DFT results

- Hg7InS6Cl5 (P-1): AM05 lattice constant a 7.547 Å, lattice constant b 10.965 Å, lattice constant c 14.009 Å, cell angle α 110.67 degrees, cell angle β 107.21 degrees, cell angle γ 90.71 degrees
- cubic TiCd6O8 (No. 225), at 4 GPa: hybrid DFT (HSE06) lattice constant a 9.244 Å, density 7.150 g/cm³, mean distance to the nearest neighbour 2.157 Å, shortest distance from Cd to its first shell of neighbours 2.311 Å, longest distance from Cd to its first shell of neighbours 2.334 Å, change in volume -2.735 %
- rhombohedral Zn3Hg2S5 (No. 160), uniaxial strain ∥ [11-20]: -1%: hybrid DFT (HSE06) lattice constant a 3.964 Å, lattice constant c 49.22 Å, density 5.676 g/cm³, mean distance to the nearest neighbour 2.386 Å, shortest distance from S to its first shell of neighbours 2.333 Å, longest distance from S to its first shell of neighbours 2.523 Å
- orthorhombic GaAu (No. 62): DFT (r2SCAN) lattice constant a 6.110 Å, lattice constant b 3.656 Å, lattice constant c 6.353 Å [expt.: a = 6.267, b = 3.421, c = 6.397 Å (diffraction, on the paper's own axes)]
- trigonal Al5BN6 (No. 157), uniaxial strain ∥ [0001]: +2%: DFT (r2SCAN) lattice constant a 5.218 Å, lattice constant c 4.924 Å, density 3.286 g/cm³, mean distance to the nearest neighbour 1.771 Å, shortest distance from B to its first shell of neighbours 1.632 Å, longest distance from B to its first shell of neighbours 1.646 Å
- rhombohedral YLaSeS (No. 160), indium replacing yttrium, 1 of 7 replaced: DFT (r2SCAN) lattice constant a 4.135 Å, lattice constant c 20.42 Å, mean distance from the doped site to its 6 nearest neighbours 3.014 Å, change in volume per atom 1.998 %
- monoclinic In2Na2SiS6 (No. 9): BLYP lattice constant a 12.448 Å, lattice constant b 8.093 Å, lattice constant c 12.743 Å, cell angle β 108.29 degrees
- AlB3P3As (Pm): DFT (r2SCAN) lattice constant a 5.676 Å, lattice constant b 3.382 Å, lattice constant c 5.956 Å, density 3.300 g/cm³, mean distance to the nearest neighbour 2.037 Å, β of the conventional cell 90.31 °
- cubic Cd3BeSe4 (No. 215): hybrid DFT (HSE06) lattice constant a 5.885 Å, density 5.394 g/cm³, mean distance to the nearest neighbour 2.418 Å, mean distance from Se to its nearest neighbour 2.279 Å
- hexagonal SnGa5Sr3Ba2 (No. 187): DFT (PBEsol) lattice constant a 5.796 Å, lattice constant c 10.54 Å
- chalcopyrite ZnGeAs2, tin replacing germanium, 1 of 8 replaced: DFT (r2SCAN) lattice constant a 5.703 Å, lattice constant c 11.25 Å, mean distance from the doped site to its 4 nearest neighbours 2.589 Å, change in volume per atom 1.514 %
- cubic TlCl (No. 221): optB86b-vdW lattice constant a 3.814 Å [expt.: a = 3.85 Å (CsCl type, X-ray diffraction)]